Computed values

layered LiRhO2 [R-3m], +1.6% uniaxial strain along [11-20], other dimensions held
functional: AM05
calculated Eg^dir: 1.385 eV

Mg2ZnPAs [P3m1]
functional: PBE0@PBE
calculated Eg^dir: 2.245 eV

AlB₅N₆ [Amm2], at 6 GPa
functional: LAK
calculated Eg^dir: 3.381 eV

B₃N₂As [I4̄m2]
functional: HSE06
calculated Eg^dir: 1.858 eV

alpha-AlLiO₂ [R3̄m], ε_biax = +1.6% in the (112̄0) plane, all other strains zero
functional: r²SCAN
calculated Eg^dir: 7.246 eV

Ga2PAs [Pmc21], +2.4% uniaxial strain along [010]
functional: HSE06@PBE
calculated Eg^dir: 1.365 eV
experiment: GaP0.5As0.5 (alloy, F-43m): smallest direct gap 2.04 eV (polycrystal, 1e+17 carriers per cm³, 300 K, electroreflectance)

Ti₂LaKO₆ [Pmm2]
functional: PBE0
calculated Eg^dir: 4.300 eV

Sc2Ge2Te5 [P-3m1]
functional: GW (G0W0@PBEsol)
calculated Eg^dir: 1.027 eV

zinc-blende AlP, (001)-plane biaxial strain: -2%
functional: B3LYP
calculated Eg^dir: 4.906 eV
experiment: unstrained AlP (zincblende, F-43m): smallest direct gap 3.63 eV (at zone centre, extrapolated to 0 K)

wurtzite LiI, shear strain of +3% between the [112̄0] and [0001] directions
functional: PBEsol
calculated Eg^dir: 4.267 eV
experiment: LiI (P63mc): optical gap 6.12 eV (film, exciton spectrum)

Ba3MgP2O [P4/mmm]
functional: PBEsol+U
calculated Eg^dir: 0.484 eV

ZnCdSe₂ [P4̄m2], at 4 GPa
functional: HSE06@PBE
calculated Eg^dir: 1.925 eV
experiment: ZnCdSe2 (alloy, F-43m) at ambient pressure: band gap 2.1 eV (experimental value quoted from Adachi's 2009 compilation)